DFT results

| compound | space group | case | theory | remark | result | expt. |
|---|---|---|---|---|---|---|
| BaYSn₂ | P4/mmm | - | DFT-r2SCAN | - | barium 5d density of states at the Fermi energy per eV per barium atom 0.55; yttrium 4d density of states at the Fermi energy per eV per yttrium atom 0.47; tin 5s density of states at the Fermi energy per eV per tin atom 0.020; tin 5p density of states at the Fermi energy per eV per tin atom 0.39 | - |
| AgInSnTe4 | I-4 | - | r2SCAN+rVV10 | - | stiffness coefficient c16 0.1 GPa | - |
| LaCuSi | P6̄m2 | - | DFT-r2SCAN | - | formation energy -0.7 eV/atom | - |
| GeS₂ | Pmc2₁ | bands: hse06, direction: fastest, kelvin: 300, field: 100, length: 50 | ensemble Monte Carlo (on r2SCAN's valleys corrected by HSE06) | with the atoms held under strain | field required for 90% of maximum electron velocity 120 kV/cm; relative decrease in electron velocity between the peak-velocity field and twice that field 2 % | - |
| HfVSi2O7 | C2 | at 600 K | r2SCAN+U | - | κL ∥ a (within one 100 nm grain) 2.7 W m⁻¹ K⁻¹; lattice contribution to the thermal conductivity along b within one grain of size 100 nm 2.5 W m⁻¹ K⁻¹; c-axis κph within one 100 nm crystallite 2.8 W m⁻¹ K⁻¹ | - |
| Co5O8 | C2 | - | r2SCAN+U | - | electron effective mass for density of states calculations 4.3 m₀; effective DOS Nc (T = 300 K) 2.2e+20 per cm³; energy offset of the next same-spin conduction band 0.09 eV; hole effective mass mp* 6.1 m₀; effective hole mass for density of states calculations 13 m₀; effective density of states at the valence band edge at room temperature 1.2e+21 per cm³ | - |
| Ca₂Ag₄ZnGa₃ | P4̄m2 | - | DFT-r2SCAN | - | formation energy -0.3 eV/atom | - |
| LaTi2Pt2 | I4/mmm | - | DFT-r2SCAN | - | density of states at the Fermi level with spin-orbit coupling 0.78 per eV per atom; binding energy per atom relative to free atoms (SOC included) 5.65 eV/atom | - |
| La₂Mn₃Sb₃O₁₄ | C2/m | - | r2SCAN+U | has imaginary modes; without LO-TO splitting | top zone-centre optical mode 774 cm^-1 | - |
| Y₃MnGa₁₂ | P4/mmm | - | DFT-r2SCAN | - | magnetic polarization J 0.15 T; electron spin polarisation at εF -17 % | - |
| RhSn₂ | Fm3̄m | (1 1 0) slab, d_slab = 11.2 Å | DFT-r2SCAN | - | work function Φ 4.5 eV | - |
| Hf2Co12P7 | P-6 | - | DFT-r2SCAN | metallic, and in good metals electrons carry most of the heat | Pugh ratio (K/G) 1.97; longitudinal sound velocity 6.66 km s⁻¹; sound velocity vT (shear mode) 3.66 km s⁻¹; mean sound velocity vm 4.08 km s⁻¹; Debye characteristic temperature 541 K; minimum phonon thermal conductivity 1.5 W m⁻¹ K⁻¹ | - |
| Mo₂SeS₃ | P3m1 | - | AMSET without the carriers' screening of phonons (r2SCAN's bands fitted to HSE06's, with spin-orbit coupling) | - | μn at 600 K from AMSET 150 cm² V⁻¹ s⁻¹; (S²σ)_max (n-type, T = 600 K, AMSET) 43.6 μW/(cm K²); AMSET thermopower at n = 10¹⁹ cm⁻³ and T = 600 K -425 μV/K; peak n-type ZT at 600 K with an assumed lattice thermal conductivity 1.58; AMSET electron mobility along the second-best axis at 600 K 219 cm² V⁻¹ s⁻¹; Fröhlich scattering rate for electrons in the pristine material at 600 K 4.2 per ps | - |
| Zr₂Cu | C2/m | - | DFT-r2SCAN | - | bulk modulus 109 GPa | - |
| Bi2Ge2O7 | C2/m | electrons | HSE06 + spin-orbit coupling | - | maximum S²σ/τ at room temperature 3.2 ×10¹⁰ W/(m K² s); maximum S²σ/τ at 600 K 8.7 ×10¹⁰ W/(m K² s); maximum S²σ/τ at 900 K 15 ×10¹⁰ W/(m K² s) | - |
| half-Heusler TaCoSn | - | - | DFT-r2SCAN | - | bulk modulus 181 GPa | - |
| Mn₅Sn | Cmmm | - | DFT-r2SCAN | - | stiffness coefficient c44 66.5 GPa; stiffness coefficient c55 74.8 GPa; stiffness coefficient c66 64.1 GPa | - |
| K₃B₆O₁₀Cl | R3m | - | PBE+D3 | - | average volume per atom 13 Å³/atom | volume 12.99 Å³/atom (296 K, diffraction) |
| Ti₂TaO₆ | P3̄1m | - | DFT-r2SCAN | - | average volume per atom 11 Å³/atom | - |
| LuCuS₂ | P3m1 | (101̄2) slab, S termination above Lu, from the bulk band edges | DFT-HSE06 | - | surface IP 5.4 eV | - |
| CoSb₃(PO₄)₆ | P1 | - | r2SCAN+U | - | formation energy relative to the convex hull 0.0 meV/atom; mass density 3.74 g/cm³; formation energy with SOC -2.096 eV/atom | - |
| Ba2Pd6ZnGe | C2/m | - | DFT-r2SCAN | - | stiffness coefficient c46 -9.2 GPa | - |
| MgPbSe₂ | Pmn2₁ | - | PET-OMAD-S (machine-learned potential) | - | formation energy -0.8 eV/atom | - |
| ZrAuIn | P6₃mc | - | DFT-PBEsol | - | lowest zone-center optical phonon frequency (negative if imaginary) 67.52 cm^-1; ab-plane electron-phonon resistivity at room temperature 37.40 uOhm cm; phonon-induced electrical resistivity in the c direction at room temperature 57.66 uOhm cm; total EPC strength λ 0.183; electron mean free path (EMFP) at room temperature 11.54 nm | - |